First-principles data

## tetragonal YCo$_{4}$B$_{4}$ (No. 137)
r2SCAN results
crystal density: 7.06 g cm⁻³
formation energy with respect to competing phases: 17 meV per atom
DOS(E$_{F}$): 0.29 per eV per atom

## monoclinic Ba$_{2}$Bi$_{2}$O$_{5}$ (No. 14)
HSE06 results
calculated minimum vertical gap between the valence and conduction bands: 2.96 eV

## rock-salt NbC (Fm-3m), +1.6% biaxial strain in the (001) plane
r2SCAN results
V/N: 11.5 Å³ per atom
experiment: unstrained NbC (Fm-3m): volume = 11.16 Å³/atom (diffraction)

## cubic LaMn$_{3}$Ti$_{4}$O$_{12}$ (No. 204)
r2SCAN results
remark: the magnetic order is undecided
saturation magnetisation μ_0M_s: 0.27 T
absolute value of the spin polarization at E$_{F}$: 3 %
energy of the lowest non-ferromagnetic order relative to the ferromagnetic state: -5 meV per magnetic atom

## cubic Rb$_{2}$AgBiCl$_{6}$ (No. 225), fixed Cs$_{2}$AgBiCl$_{6}$ cell
PBEsol results
directional harmonic mean hole mass ⟨1/m$_{h}$*⟩⁻¹: 0.391 mₑ

## EuF3 (P63/mmc)
r2SCAN results
calculated minimum vertical gap between the valence and conduction bands: 0.68 eV

## triclinic BeCr$_{12}$GeO$_{21}$ (No. 2)
r²SCAN+U results
largest local moment: 2.42 Bohr magnetons

## orthorhombic ScAlSi (No. 63)
PBEsol, quasi-harmonic to first order results
average linear thermal expansion coefficient at room temperature (PBEsol): 11.2 10⁻⁶/K
PBEsol mean coefficient of linear thermal expansion (CLTE) between 300 and 1000 K: 12.3 10⁻⁶/K
Grüneisen γ (PBEsol, 300 K): 1.55

## monoclinic Ca$_{3}$MgSi$_{2}$O$_{8}$ (No. 15)
r2SCAN results
ε$_{∞}$ (r2SCAN): 3.04

## orthorhombic Y$_{2}$Ga$_{3}$ (No. 63)
r2SCAN results
crystal density: 5.81 g cm⁻³
formation energy with respect to competing phases: 0 meV per atom
cohesive energy E$_{c}$: 4.12 eV/atom
DOS(E$_{F}$): 0.42 per eV per atom

## tetragonal RbLaOsO$_{4}$ (No. 129)
r2SCAN results
largest local moment: 0.80 Bohr magnetons
saturation magnetisation μ_0M_s: 0.22 T
absolute value of the spin polarization at E$_{F}$: 98 %
energy of the lowest non-ferromagnetic order relative to the ferromagnetic state: 1.2 meV per magnetic atom

## tetragonal MgRuSb (No. 129)
a learned potential, quasi-harmonic to first order, on a structure that the potential relaxed and DFT didn't results
average linear thermal expansion coefficient at room temperature (machine-learning potential): 9.6 10⁻⁶/K
mean linear thermal expansion coefficient from 300 to 1000 K predicted by a machine-learning potential: 10.2 10⁻⁶/K
MLIP-predicted mode-averaged Gruneisen parameter at room temperature: 1.40
α$_{V}$ K$_{T}$ (300 K, ML potential): 2.80 MPa/K
axial thermal expansivity along a at room temperature using a machine-learned force field: 7.1 10⁻⁶/K
b-axis CTE at room temperature (ML potential): 7.1 10⁻⁶/K